First-principles data

PET-MAD-S 1.6 (machine-learned potential) predicts that Cu2ZnGeTe4 (Ama2) (+1.5% uniaxial strain along [010]) has a mean atomic volume of 27.4 Å³/atom. TM predicts that NiCuTe (No. 216) (under an applied pressure of 10 GPa) has a mean atomic volume of 14.9 Å³/atom. DFT (r2SCAN) predicts that TiCrGe (No. 62) has a mean atomic volume of 15.2 Å³/atom. PET-OMat-S (machine-learned potential) predicts that Sn4S3Te (No. 65) has a mean atomic volume of 26.9 Å³/atom. HSE06+D3 gives C2H6N10O2 (No. 2) (under an applied pressure of 4.5 GPa) a mean atomic volume of 7.7 Å³/atom. As measured, C2H6N10O2 (P-1) at ambient pressure has a volume of 8.77 Å³/atom (298 K, diffraction). r2SCAN+U gives Mg2Ni4SiO8 (I4/mmm) a mean atomic volume of 9.5 Å³/atom. DFT (r2SCAN) predicts that antifluorite magnesium stannide (No. 225) has a mean atomic volume of 25.8 Å³/atom. When Mg2Sn (Fm-3m) is measured, the volume is 25.73 Å³/atom (diffraction). rVV10 gives CO2 (carbon dioxide) (No. 62) (under an applied pressure of 4 GPa) a mean atomic volume of 11.5 Å³/atom. As measured, CO2 (Pa-3) at ambient pressure has a volume of 14.82 Å³/atom (150 K, diffraction). DFT (r2SCAN) predicts that La2Ni15Ag2 (No. 166) has a mean atomic volume of 13.4 Å³/atom. DFT (PBEsol) gives Rb2AgCl (No. 63) a mean atomic volume of 37.4 Å³/atom. SevenNet-0+D3(BJ) (machine-learned potential) predicts that AsOF (No. 62) has a mean atomic volume of 14.4 Å³/atom. HSE06+D3(BJ) predicts that TiMoS3Se (P3m1) (+2.25% uniaxial strain along [11-20]) has a mean atomic volume of 18.1 Å³/atom.